Q: What does DFT (PBEsol) give for the (110) surface plane of Nb$_{4}$Mn$_{5}$Al in P4/mmm (8.6 Å thin film)?
A: The electronic DOS in a window of about ±0.2 eV centered on the Fermi energy is 0.920 states/eV per atom, the spin polarisation in the vicinity of the Fermi level is -34.35 % and the largest on-site spin moment is 2.099 μ_B.

Q: What does r2SCAN meta-GGA give for SrRuSi$_{2}$ in Cmcm?
A: The formation energy per atom is -0.5 eV per atom.

Q: What does r2SCAN meta-GGA give for CuMnSe$_{2}$ in P$\bar{4}$m2?
A: The formation energy per atom is -0.5 eV per atom.

Task: estimate the r2SCAN+rVV10 result for Rb$_{2}$W$_{3}$Mo$_{3}$Te$_{3}$Se$_{3}$ in P$\bar{6}$.
Answer: density ρ 7.44 g/cc and cohesive energy of the solid 4.92 eV per atom

Q: What does TM give for Os at the Fe position (Os$_{\mathrm{Fe}}$) (site 1 of 3) in Fe$_{4}$OF$_{7}$ in Imm2 (1/12 substitution) (remark: doubtful: the moment doesn't fit the electron count, so bands are partly filled on this k-mesh)?
A: The total spin magnetic moment of the cell is 3.412 μ_B and the largest on-site spin moment is 3.735 μ_B.

Task: estimate the r2SCAN meta-GGA result for MgTi$_{5}$Pt$_{6}$ in Immm.
Answer: average Bader volume per Mg atom 5.1 Å^3, average Bader volume per Ti atom 9.8 Å^3 and average Bader volume per Pt atom 21.8 Å^3

Task: estimate the HSE06 with spin–orbit coupling result for Ag$_{2}$HgSnTeSe$_{3}$ in Cm.
Answer: conduction-band effective mass along the lightest axis 0.065 m0, maximum electron effective mass m*$_{e}$,max over all directions 0.074 m0, electron density-of-states effective mass 0.053 m0, effective density of states at the conduction band edge at 300 K 3.1e+17 per cm³, hole effective mass m$_{h}$* 0.36 m0 and effective mass of holes m$_{h}$ along the lowest-mass direction 0.15 m0

Q: What does HSE06 hybrid DFT give for CaLaPd2As2 in P-3m1 (remark: doubtful: it includes the strain energy of another functional's geometry)?
A: The formation energy per atom is -1.3 eV per atom.

Task: estimate the r2SCAN+U result for SrZnNiF6 in P-31c.
Answer: energy above the hull (EAH) 13 meV per atom and density ρ 4.29 g/cc

Task: estimate the r2SCAN+rVV10 result for NbHBr$_{6}$ in P$\bar{1}$.
Answer: formation energy per atom -0.8 eV per atom

Task: estimate the DFT (PBEsol) result for Ba$_{4}$PTe$_{2}$Br in I4/mmm.
Answer: bulk modulus B 31 GPa

Q: What does r2SCAN meta-GGA give for NaLi$_{2}$AcP$_{2}$ in P$\bar{3}$m1 (-1.5% biaxial strain parallel to (0001))?
A: The softest optical mode frequency at q = 0 (negative if unstable) is 102.5 cm⁻¹, the average high-frequency dielectric constant is 8.454 and the polarization-averaged long-wavelength refractive index is 2.908.

Q: What does r2SCAN+rVV10 give for an AgScSe$_{2}$(10$\bar{1}$4)/Cd$_{2}$GeAs$_{4}$(001) stack?
A: The work of separation (WoS) is 0.70 J m-2, the closest atomic contact across the interface is 2.61 Å and the potential step due to the interface dipole is 0.29 eV.

Task: estimate the r2SCAN meta-GGA result for ZrPd2 in I4/mmm.
Answer: EFG tensor eigenvalue V$_{zz}$ for Zr 0.48 ×10²¹ V/m², asymmetry parameter η of the Zr EFG tensor 0.00, Zr quadrupolar coupling magnitude 2.05 MHz and frequency of the uppermost Zr NQR line 0.616 MHz

Q: What does PBE0@PBE give for argutite (GeO$_{2}$) (uniaxial [100] strain of +1%)?
A: The calculated lowest direct band-gap energy E$_{dir}$ is 4.157 eV.
In experiments on unstrained GeO2 (rutile, P42/mnm), the band gap is 4.68 eV (10 K, optical absorption).

Task: estimate the HSE06 hybrid DFT result for CoMnFeS4 in P4122.
Answer: calculated energy gap for one spin direction 0.72 eV

Task: estimate the HSE06 hybrid DFT result for CrMn$_{2}$Pt in Fm$\bar{3}$m.
Answer: net magnetic moment μ 3.2 μ_B/atom

Q: What does r2SCAN meta-GGA give for Zr$_{3}$CoIr$_{2}$Al$_{3}$ in P$\bar{6}$2m?
A: The resistivity × MFP, worst axis is 32.2 ×10⁻¹⁶ Ω m².

Q: What does r2SCAN meta-GGA give for the (331) surface plane of Ta$_{4}$Ni$_{2}$C in Fd$\bar{3}$m (non-spin-polarized)?
A: The surface energy σ is 3.2 J m-2.

Task: estimate the r2SCAN meta-GGA result for SnVSe$_{2}$ in P6$_{3}$/mmc.
Answer: Néel transition temperature 66 K, molecular-field ordering temperature 160 K, θ$_{CW}$ -359 K, spin-wave bandwidth 150 meV and min. magnon speed 26 km/s

Task: estimate the r2SCAN meta-GGA result for ScY$_{2}$GaN$_{4}$ in Cmmm.
Answer: reciprocal of the direction-averaged inverse hole effective mass 0.365 m0

Q: What does LDA (VWN) give for AgMnF3 in Pm-3m (on the lattice of AgZnF3)?
A: The net magnetic moment μ is 0.9 μ_B/atom.

Task: estimate the r2SCAN meta-GGA result for Ca4MgZnGa2 in R-3m (remark: metallic, and in good metals electrons carry most of the heat).
Answer: bulk-to-shear modulus ratio 1.48, longitudinal sound velocity v$_{L}$ 4.72 km/s, transverse speed of sound 2.82 km/s, mean acoustic wave velocity 3.12 km/s, Debye characteristic temperature 315 K and minimum lattice thermal conductivity 0.67 W/(m K)

Q: What does r2SCAN meta-GGA give for PrPt in Pnma?
A: The interband imaginary permittivity ε″ at 0.5 eV is 50, the interband imaginary permittivity ε″ at 0.75 eV is 43, the interband imaginary permittivity ε″ at 1 eV is 33, the interband imaginary permittivity ε″ at 1.25 eV is 20, the interband imaginary permittivity ε″ at 1.5 eV is 14 and the interband imaginary permittivity ε″ at 2 eV is 13.